{"compound": "SrPt3In3", "space_group": "P63/m", "method": "r²SCAN", "cell volume per atom [A^3/atom]": 23.8}
{"compound": "Sr2Pd2FeRuGe4", "space_group": "C222", "method": "optB86b-vdW", "cell volume per atom [A^3/atom]": 19.0}
{"compound": "ordered Pt4Sn0.5Ge0.5", "space_group": "C2/m", "method": "MACE-MPA-0 (machine-learned potential)", "cell volume per atom [A^3/atom]": 17.4}
{"compound": "CoNi2", "space_group": "I4/mmm", "system": "biaxially strained by +1% in the (001) plane", "method": "optB88-vdW", "cell volume per atom [A^3/atom]": 10.9}
{"compound": "BaGa2", "space_group": "I41/amd", "method": "WC", "cell volume per atom [A^3/atom]": 27.6}
{"compound": "Cs2BaClI3", "space_group": "Immm", "method": "BEEF-vdW", "cell volume per atom [A^3/atom]": 58.7}
{"compound": "RbTlGeOS2", "space_group": "C2/m", "method": "r2SCAN+rVV10", "cell volume per atom [A^3/atom]": 25.6}
{"compound": "CaCu3Si2", "space_group": "C2/m", "method": "GGA-PBEsol", "cell volume per atom [A^3/atom]": 15.5}
{"compound": "CdZn2S2Se", "space_group": "C222", "system": "biaxially strained by +1% in the (001) plane", "method": "GGA-PBEsol", "cell volume per atom [A^3/atom]": 19.9}
{"compound": "FeSi2", "space_group": "Fm-3m", "system": "+0.5% biaxial strain in the (111) plane", "method": "MACE-MPA-0 (machine-learned potential)", "cell volume per atom [A^3/atom]": 13.2, "expt.": "unstrained FeSi2 (P4/mmm): volume 12.88 Å³/atom (diffraction)"}
{"compound": "NbAs", "space_group": "I41md", "method": "r²SCAN", "cell volume per atom [A^3/atom]": 17.6, "expt.": "volume 17.39 Å³/atom (diffraction)"}
{"compound": "Rb2PdS2", "space_group": "Immm", "method": "PBE0", "cell volume per atom [A^3/atom]": 26.6}